crystal  space group  functional  remark  result  experimental value
Cs2HfS3  Cmcm, #63  r²SCAN+rVV10 shifted to the HSE06 gap  -  direct absorption onset at α = 1 μm⁻¹ 2.94 eV; theoretical optical absorption onset relative to Eg 0.01 eV; direct absorption onset at α = 10 μm⁻¹ 3.08 eV; direct optical absorption coefficient α at λ = 589 nm 0.00 per μm; ideal PCE at 0.5 μm absorber thickness (direct transitions only) 5.3 %  -
Gd2Pt  Pnma, #62  r²SCAN  -  Fermi-level density of states g(EF) in the presence of SOC 0.81 per eV per atom  -
YTaN2  Pnma, #62  r²SCAN  -  reflectivity at 450 nm 36 %; reflectivity at 550 nm 45 %; reflectivity at 633 nm 50 %; reflectivity at 650 nm 50 %  -
LuPdSn  P-62m, #189  r²SCAN  -  5d-projected local density of states at the Fermi level per eV per lutetium atom 0.42; 4f-projected local density of states at the Fermi level per eV per lutetium atom 0.001; 4d-projected local density of states at the Fermi level per eV per palladium atom 0.14; 5s-projected local density of states at the Fermi level per eV per tin atom 0.035; 5p-projected local density of states at the Fermi level per eV per tin atom 0.36  -
HfGa12  Im-3, #204  r²SCAN  -  Ga–Ga nearest-neighbor distance 2.78 Å; shortest Hf–Ga distance 2.85 Å  -
Cs6AuCl5  C2/m, #12  HSE  -  theoretical Eg (direct) 4.46 eV; theoretical band gap including spin-orbit coupling 4.36 eV; theoretical direct band gap with SOC 4.37 eV  -
HgBeTe2  Cm, #8  r²SCAN and r²SCAN+rVV10  signs depend on the cell's orientation  electro-optical coefficient r53 3.30 pm/V; electro-optical coefficient r33 -3.06 pm/V; electro-optical coefficient r51 -3.04 pm/V; electro-optical coefficient r13 -1.63 pm/V  -
RbMnPuBr6  P-31c, #163  r²SCAN+U+rVV10  -  energy above hull (E_hull) 49 meV per atom; density ρ 4.39 g cm⁻³; ΔHf (incl. SOC) -1.688 eV atom⁻¹  -
Pb3CdSe4  R-3m, #166  AMSET without the carriers' screening of phonons (r²SCAN's bands fitted to HSE06's, with spin-orbit coupling)  -  ratio of POP to total scattering rate for holes in the pristine crystal at T = 600 K 98 %; thermoelectric power factor (PF) anisotropy ratio, best/worst axis, with hole doping optimized for the best axis (AMSET, T = 600 K) 1.6; peak thermoelectric power factor (PF) for holes along the most favorable axis calculated with AMSET at 600 K 3.9 μW/(cm K²); electrical conductivity σ computed with AMSET for 10¹⁹ cm⁻³ hole doping at 600 K 88 S/cm; μh (p = 10¹⁹ cm⁻³, 600 K, AMSET) 55 cm² V⁻¹ s⁻¹  -
Bi3Ru3O11  Pn-3, #201  r²SCAN  -  atomic volume 11.9 Å³ per atom  volume 11.84 Å³/atom (diffraction)
Ca4Ti3SnSi4O20  P-1  r²SCAN with spin–orbit coupling  -  valence-band spin-splitting energy 0.00 meV; k-linear spin-splitting coefficient of the valence band 0.00 eV Å; conduction-band spin splitting 0.00 meV; k-linear conduction-band spin-splitting coefficient 0.00 eV Å  -
tetragonal LaCuOS(001)/trigonal ZrSe2(0001)  -  r²SCAN+rVV10 with HSE06 band edges  -  valence band offset (LaCuOS relative to ZrSe2) 0.0677 eV; conduction band offset (LaCuOS relative to ZrSe2) 2.08 eV  -